{"formula": "lithium dihydrogen phosphite (LiH2PO3)", "sg": "Pna21, no. 33", "xc": "r2SCAN meta-GGA", "lattice vibrational entropy at 50 K [J/(mol K)]": 8.4, "lattice vibrational entropy at 100 K [J/(mol K)]": 26.6, "lattice vibrational entropy at 200 K [J/(mol K)]": 62.3, "lattice vibrational entropy at 298 K [J/(mol K)]": 94.5, "lattice vibrational entropy at 600 K [J/(mol K)]": 171.5, "lattice vibrational entropy at 1000 K [J/(mol K)]": 243.6}
{"formula": "Li2Ti3TaO8", "sg": "P4332", "xc": "PBEsol+DMFT", "coefficient of the T-linear term in the electronic heat capacity [mJ/(mol K²)]": 32.37}
{"formula": "YIrZn", "sg": "Cmcm, no. 63", "xc": "r2SCAN meta-GGA", "E above hull [meV/atom]": 16, "atomisation energy per atom [eV/atom]": 4.97, "DOS at E_F [per eV per atom]": 0.47, "bare linear specific-heat coefficient γ_b [mJ/(mol K²)]": 3.33, "theoretical density [g/cm^3]": 10.17, "formation enthalpy with spin-orbit coupling [eV/atom]": -0.718}
{"formula": "calcium fluoride (CaF2)", "sg": "Fm-3m, no. 225", "xc": "r2SCAN meta-GGA", "average linear thermal expansion coefficient at 300 K [10⁻⁶/K]": 16.17, "mean Gruneisen parameter ⟨γ⟩ (300 K)": 1.654, "C_P(T = 300 K) [J/(mol K)]": 66.54, "third-law entropy at 298.15 K [J/(mol K)]": 66.12, "experimental value": "linear thermal expansion coefficient 19.5 10⁻⁶/K, Grüneisen parameter 1.89 (345 K), heat capacity 68.7 J/(mol K) (300 K), standard entropy 68.87 J/(mol K) (fluorite, 298 K)"}
{"formula": "BaSF", "sg": "C2/m, no. 12", "xc": "r2SCAN meta-GGA", "C_v(50 K) [J/(mol K)]": 22.8, "C_v(100 K) [J/(mol K)]": 47.1, "C_v(200 K) [J/(mol K)]": 64.5, "C_v(298 K) [J/(mol K)]": 69.6, "C_v(600 K) [J/(mol K)]": 73.5, "C_v(1000 K) [J/(mol K)]": 74.4}
{"formula": "Ti4Rh5Al", "sg": "P4/mmm, no. 123", "xc": "r2SCAN meta-GGA", "E above hull [meV/atom]": 43, "atomisation energy per atom [eV/atom]": 5.83, "DOS at E_F [per eV per atom]": 1.01, "bare linear specific-heat coefficient γ_b [mJ/(mol K²)]": 23.7, "theoretical density [g/cm^3]": 8.44}
{"formula": "V4Fe5Ga", "sg": "P4/mmm, no. 123", "xc": "PBEsol+DMFT", "coefficient of the T-linear term in the electronic heat capacity [mJ/(mol K²)]": 95.96}
{"formula": "TaNb2Si2", "sg": "P4/mbm, no. 127", "case": "(110) biaxial strain, ε = -0.8%", "xc": "PBEsol+DMFT", "coefficient of the T-linear term in the electronic heat capacity [mJ/(mol K²)]": 8.210}
{"formula": "BaCuTe2O7", "sg": "Ama2", "xc": "r2SCAN meta-GGA", "C_v(50 K) [J/(mol K)]": 42, "C_v(100 K) [J/(mol K)]": 97, "C_v(200 K) [J/(mol K)]": 172, "C_v(298 K) [J/(mol K)]": 212, "C_v(600 K) [J/(mol K)]": 255, "C_v(1000 K) [J/(mol K)]": 267}
{"formula": "K2MnNb6Cl18", "sg": "R-3, no. 148", "xc": "r2SCAN+U", "lattice vibrational entropy at 50 K [J/(mol K)]": 94, "lattice vibrational entropy at 100 K [J/(mol K)]": 286, "lattice vibrational entropy at 200 K [J/(mol K)]": 624, "lattice vibrational entropy at 298 K [J/(mol K)]": 864, "lattice vibrational entropy at 600 K [J/(mol K)]": 1315, "lattice vibrational entropy at 1000 K [J/(mol K)]": 1652}
{"formula": "Au2SbSe", "sg": "Cm, no. 8", "xc": "r2SCAN meta-GGA", "E above hull [meV/atom]": 94, "atomisation energy per atom [eV/atom]": 3.02, "DOS at E_F [per eV per atom]": 0.27, "bare linear specific-heat coefficient γ_b [mJ/(mol K²)]": 2.56, "theoretical density [g/cm^3]": 10.19, "formation enthalpy with spin-orbit coupling [eV/atom]": -0.044}
{"formula": "Zr6AgC4", "sg": "Cmcm", "xc": "r2SCAN meta-GGA", "E above hull [meV/atom]": 32, "atomisation energy per atom [eV/atom]": 6.91, "DOS at E_F [per eV per atom]": 0.38, "bare linear specific-heat coefficient γ_b [mJ/(mol K²)]": 9.9, "theoretical density [g/cm^3]": 6.86}
{"formula": "Ti6O", "sg": "P-31m, no. 162", "case": "uniaxial [11-20] strain of -2%", "xc": "PBEsol+DMFT", "coefficient of the T-linear term in the electronic heat capacity [mJ/(mol K²)]": 14.644}
{"formula": "Fe3Pt2", "sg": "I4/mmm, no. 139", "xc": "r2SCAN meta-GGA", "E above hull [meV/atom]": 26, "atomisation energy per atom [eV/atom]": 5.33, "DOS at E_F [per eV per atom]": 0.55, "bare linear specific-heat coefficient γ_b [mJ/(mol K²)]": 6.45, "theoretical density [g/cm^3]": 13.58, "formation enthalpy with spin-orbit coupling [eV/atom]": -0.250}
{"formula": "Cr8Co", "sg": "I4/mmm, no. 139", "xc": "PBEsol+DMFT", "coefficient of the T-linear term in the electronic heat capacity [mJ/(mol K²)]": 58.554}
{"formula": "Sr3Mo2N6", "sg": "Imm2", "xc": "r2SCAN meta-GGA", "lattice vibrational entropy at 50 K [J/(mol K)]": 24, "lattice vibrational entropy at 100 K [J/(mol K)]": 76, "lattice vibrational entropy at 200 K [J/(mol K)]": 174, "lattice vibrational entropy at 298 K [J/(mol K)]": 252, "lattice vibrational entropy at 600 K [J/(mol K)]": 417, "lattice vibrational entropy at 1000 K [J/(mol K)]": 550}
{"formula": "Ba2LaAs2Cl", "sg": "P-3m1", "xc": "r2SCAN, harmonic, at constant volume", "C_v (r2SCAN, harmonic, T = 298 K) [J/(mol K)]": 146.4}
{"formula": "YMnGe", "sg": "Pnma, no. 62", "xc": "r2SCAN meta-GGA", "lattice vibrational entropy at 50 K [J/(mol K)]": 8.4, "lattice vibrational entropy at 100 K [J/(mol K)]": 33.3, "lattice vibrational entropy at 200 K [J/(mol K)]": 75.0, "lattice vibrational entropy at 298 K [J/(mol K)]": 102.9, "lattice vibrational entropy at 600 K [J/(mol K)]": 153.9, "lattice vibrational entropy at 1000 K [J/(mol K)]": 191.7}
{"formula": "NiIr3", "sg": "I4/mmm", "xc": "r2SCAN meta-GGA", "E above hull [meV/atom]": 18, "atomisation energy per atom [eV/atom]": 6.50, "DOS at E_F [per eV per atom]": 1.00, "bare linear specific-heat coefficient γ_b [mJ/(mol K²)]": 9.40, "theoretical density [g/cm^3]": 19.65, "formation enthalpy with spin-orbit coupling [eV/atom]": 0.001}
{"formula": "Mn6N", "sg": "C2/m, no. 12", "xc": "r2SCAN meta-GGA", "E above hull [meV/atom]": 6, "atomisation energy per atom [eV/atom]": 3.67, "DOS at E_F [per eV per atom]": 0.61, "bare linear specific-heat coefficient γ_b [mJ/(mol K²)]": 10.08, "theoretical density [g/cm^3]": 6.19}
{"formula": "CuAg5", "sg": "C2/m, no. 12", "xc": "r2SCAN meta-GGA", "E above hull [meV/atom]": 56, "atomisation energy per atom [eV/atom]": 2.98, "DOS at E_F [per eV per atom]": 0.27, "bare linear specific-heat coefficient γ_b [mJ/(mol K²)]": 3.78, "theoretical density [g/cm^3]": 10.19}
{"formula": "RhNiCuGa", "sg": "F-43m", "case": "(110) surface, 4.1 Å film", "xc": "PBEsol+DMFT", "coefficient of the T-linear term in the electronic heat capacity [mJ/(mol K²)]": 6.904}
{"formula": "GaVF6", "sg": "R-3, no. 148", "xc": "r2SCAN+U", "C_v(50 K) [J/(mol K)]": 21.6, "C_v(100 K) [J/(mol K)]": 69.6, "C_v(200 K) [J/(mol K)]": 133.6, "C_v(298 K) [J/(mol K)]": 162.4, "C_v(600 K) [J/(mol K)]": 188.8, "C_v(1000 K) [J/(mol K)]": 195.2}
{"formula": "TlNiPu2S4", "sg": "Cmcm, no. 63", "xc": "r2SCAN meta-GGA", "E above hull [meV/atom]": 23, "atomisation energy per atom [eV/atom]": 4.62, "DOS at E_F [per eV per atom]": 0.34, "bare linear specific-heat coefficient γ_b [mJ/(mol K²)]": 6.40, "theoretical density [g/cm^3]": 7.74, "formation enthalpy with spin-orbit coupling [eV/atom]": -1.455}